Computed values

According to r²SCAN, SrAl8 (I4/mmm, tetragonal) has an unscreened Drude plasma energy of 6.59 eV, a lowest of the three principal unscreened plasma energies of 6.36 eV, a lowest plasmon excitation energy of 14.09 eV, a plasmonic quality factor −ε_1/ε_2 at 633 nm of 0.88, an opaque-surface solar absorptance α_sol of 19 % and a visible light transmittance of a 10 nm film of 10 %.
At the HSE06 level, NiAs-type aluminium arsenide (+1% [0001] uniaxial strain) shows a near-Fermi-level density of states (DOS, window half-width ≈ 0.2 eV) of 0.158 states/eV per atom, an average Fermi velocity of 7.130 10⁵ m/s, an elastic strain energy of 0.745 meV/atom and a longitudinal stress in uniaxial tension (+) or compression (−) of 1.318 GPa.
According to r²SCAN, Rb2PbPdF6 (Fm-3m) has a shortest Pd–F bond length of 2.17 Å, a shortest Pb–F bond length of 2.38 Å and a shortest Rb–F bond length of 3.22 Å.
At the PBEsol level, Al2Ga2SnO8 (C2/m, monoclinic) shows a heat of formation of -2.34 eV atom⁻¹.
According to r²SCAN+rVV10, quaternary Heusler TiFeCoAl has a ρ of 6.63 g cm⁻³, an energy above the convex hull of competing phases of -20 meV/atom and a cohesive energy E_c of 5.12 eV atom⁻¹.
At the r²SCAN level, Rh2AuZn9 (P4/mmm) shows a density of states at the Fermi energy including spin-orbit interaction of 0.28 per eV per atom.
According to rev-vdW-DF2, 1T-hafnium(IV) selenide (P-3m1, trigonal) (under an applied pressure of 2 GPa) (remark: doubtful: the gap is so narrow that the bands may be crossed or inverted) has a computed direct band gap of 1.234 eV. When HfSe2 (1T, P-3m1) at ambient pressure is measured, the smallest direct gap is 2.02 eV (reflectivity).
At the MACE-MPA-0 (machine-learned potential) level, Ba4Se2STe (Pmmm, orthorhombic) shows a bulk modulus B_0 of 38 GPa.
According to HSE06, sulfur incorporated on the oxygen sublattice (site 3 of 7) in ordered Ge0.2Si0.8O2 (Cm, monoclinic) (1 out of 20) has a substitution energy E_sub of 3.41 eV.
At the r²SCAN level, the (011) ScZrCo2Al surface (Imm2, orthorhombic) (terminated by ZrCo over Al) shows a workfunction of 3.64 eV.
According to r²SCAN+rVV10, C3H8NaO6P (P2_1/c, monoclinic) has an average volume of sodium atoms by Bader partitioning of 8.1 Å^3, an average volume of hydrogen atoms by Bader partitioning of 4.4 Å^3, an average volume of carbon atoms by Bader partitioning of 7.3 Å^3, an average volume of phosphorus atoms by Bader partitioning of 4.6 Å^3 and an average volume of oxygen atoms by Bader partitioning of 16.9 Å^3.
According to r²SCAN, La10In3Sn3 (P-62m, hexagonal) has a modulus of rigidity (G) of 22.0 GPa, a modulus of elasticity of 56.4 GPa, a Poisson ratio (ν) of 0.28, a ρ of 6.21 g cm⁻³, a B of 41.6 GPa and a universal elastic anisotropy index of 0.20.
At the r²SCAN level, Nb4Rh (Fmmm) shows a Nb 4d contribution to N(E_F) in states per eV per Nb atom of 0.98 and a Rh 4d contribution to N(E_F) in states per eV per Rh atom of 0.87.
According to LDA, hedenbergite (CaFeSi2O6) has a spin magnetic moment of Fe of 3.32 μ_B.
According to HSE06, niobium incorporated on the tungsten sublattice in WOF4 (tungsten(VI) oxytetrafluoride) (I4, tetragonal) has a (0/-1) thermodynamic transition level above the valence band edge of 2.55 eV and a (0/-1) thermodynamic transition level below the conduction band edge of 3.73 eV.
According to r²SCAN+rVV10, CrNbSe4S (P21/m) (at 600 K) has a median group velocity of heat-carrying phonons along the direction of lowest thermal conductivity of 1.1 km/s and a median phonon lifetime (heat-carrying modes, minimum-κ direction) of 25 ps.